The ionization energy of boron is 801 kJ/mol. Tables give the ionization energy of carbon as 1086 kJ/mol. In the gas phase, nitrogen has an ionization energy of 1402 kJ/mol as a free atom. For oxygen, the ionization energy is 1314 kJ/mol. The ionization energy of fluorine is 1681 kJ/mol. For neon, the ionization energy is 2081 kJ/mol. The ionization energy of the sodium atom is 496 kJ/mol. Magnesium's ionization energy is 738 kJ/mol. The ionization energy of the aluminum atom is 578 kJ/mol. For silicon, the ionization energy is 787 kJ/mol.